Simulation summary

When Sn₃Rh₄Nb₄Sb [P-43m, no. 215] (-0.5% isotropic strain within the (111) plane) is calculated with PET-OMat-S (machine-learned potential) (remark: without LO-TO splitting), the ω_max(Γ) is 228 1/cm.
When NiCo₂W [I4/mmm, no. 139] is calculated with vdW-DF2 (remark: without LO-TO splitting), the ω_max(Γ) is 223 1/cm.
We ran PBEsol+D3(BJ)-ATM on CdBeO₂ [I-42d, no. 122] (external pressure of 12 GPa) (remark: without LO-TO splitting) and found that its ω_max(Γ) is 819 1/cm.
We ran r2SCAN on MnRbH₃ [P6₃/mmc, no. 194] (remark: has imaginary modes; without LO-TO splitting) and found that its ω_max(Γ) is 1144 1/cm.
When NiCu₂SiO₄ [P2/m, no. 10] (uniaxial [001] strain of +0.8%) is calculated with MACE-MPA-0 (machine-learned potential) (remark: without LO-TO splitting), the ω_max(Γ) is 708 1/cm.
When CuU3O10 [P-1] is calculated with r2SCAN (remark: without LO-TO splitting), the ω_max(Γ) is 833 1/cm.
We ran PBEsol on PtRhMoW [Pmmm, no. 47] (remark: without LO-TO splitting) and found that its ω_max(Γ) is 214 1/cm.
We ran LDA on SnIrHfLi [F-43m, no. 216] (remark: without LO-TO splitting) and found that its ω_max(Γ) is 385 1/cm.
When ZnAl2HfN4 [I-42m] is calculated with PBEsol (remark: without LO-TO splitting), the ω_max(Γ) is 736 1/cm.
We ran r2SCAN on Mg2HgS3 [Fdd2] (remark: without LO-TO splitting) and found that its ω_max(Γ) is 379 1/cm.
We ran HSE06 on L12 MnNi3 [Pm-3m] (-2% uniaxial strain along [110]) (remark: without LO-TO splitting) and found that its ω_max(Γ) is 299 1/cm.
We ran PBEsol on TaMoC2 [P-6] (remark: without LO-TO splitting) and found that its ω_max(Γ) is 780 1/cm.
When SnZrCrO₆ [P4₂nm, no. 102] is calculated with r2SCAN+U (remark: without LO-TO splitting), the ω_max(Γ) is 782 1/cm.
We ran PET-OMAD-S (machine-learned potential) on Al₅PAs₄ [I-4, no. 82] (remark: without LO-TO splitting) and found that its ω_max(Γ) is 402 1/cm.
We ran PET-MAD-S 1.6+D3(BJ) (machine-learned potential) on HfZrSnS6 [Cm] (-1% biaxial strain in the (001) plane) (remark: without LO-TO splitting) and found that its ω_max(Γ) is 346 1/cm.
We ran BLYP+D3(BJ) on BiAsSe₃ [R3m, no. 160] (external pressure of 3 GPa) (remark: without LO-TO splitting) and found that its ω_max(Γ) is 225 1/cm.
We ran r2SCAN on L10 IrNb (uniaxial [100] strain of -0.5%) (remark: without LO-TO splitting) and found that its ω_max(Γ) is 206 1/cm.
When C10H9NO2 [P21] (at 2 GPa) is calculated with r2SCAN+D3(BJ) (remark: without LO-TO splitting), the ω_max(Γ) is 3231 1/cm.
We ran r2SCAN on BeSO₄ (beryllium sulphate) [I-4, no. 82] (remark: without LO-TO splitting) and found that its ω_max(Γ) is 1136 1/cm.
We ran rVV10 on CaMg₂I₆ [C2/m, no. 12] (remark: without LO-TO splitting) and found that its ω_max(Γ) is 232 1/cm.
When SnAl₂Ga₂O₈ [C2/m, no. 12] is calculated with r2SCAN (remark: without LO-TO splitting), the ω_max(Γ) is 806 1/cm.
We ran HSE06 on Pt₃RhCa₂ [R-3m, no. 166] (remark: without LO-TO splitting) and found that its ω_max(Γ) is 236 1/cm.
When Ag₃PO₄ (silver orthophosphate) [P-43n, no. 218] is calculated with r2SCAN (remark: has imaginary modes; without LO-TO splitting), the ω_max(Γ) is 980 1/cm.
When MgC₂ (magnesium acetylide) [P4₂/mnm, no. 136] is calculated with r2SCAN (remark: without LO-TO splitting), the ω_max(Γ) is 1978 1/cm.
We ran r2SCAN on YS₂ (yttrium disulfide) [C2/m, no. 12] (remark: without LO-TO splitting) and found that its ω_max(Γ) is 517 1/cm.
When Ba2LuRuO6 [Fm-3m] is calculated with r2SCAN (remark: without LO-TO splitting), the ω_max(Γ) is 763 1/cm.
We ran r2SCAN+rVV10 on ZnSr₂P₂ [Cmc2₁, no. 36] (remark: without LO-TO splitting) and found that its ω_max(Γ) is 280 1/cm.
When Mo₂NbHf [Fm-3m, no. 225] is calculated with SevenNet-0 (machine-learned potential) (remark: without LO-TO splitting), the ω_max(Γ) is 123 1/cm.
When AlGa₅P₄Sb₂ [Pmm2, no. 25] (-1.5% isotropic strain within the (001) plane) is calculated with HSE06 (remark: without LO-TO splitting), the ω_max(Γ) is 427 1/cm.
We ran optPBE-vdW on RuTiLiAs [F-43m, no. 216] (remark: without LO-TO splitting) and found that its ω_max(Γ) is 407 1/cm.
When TaSn₂Se₄Te₂ [P3m1, no. 156] is calculated with rVV10 (remark: without LO-TO splitting), the ω_max(Γ) is 231 1/cm.
We ran r2SCAN on orthopyroxene magnesium metagermanate (-2.25% (001) biaxial strain, out-of-plane dimension fixed) (remark: without LO-TO splitting) and found that its ω_max(Γ) is 950 1/cm. In experiments on unstrained MgGeO3 (Pbca), the highest zone-centre phonon is 903 cm⁻¹ (powder, micro-Raman spectroscopy).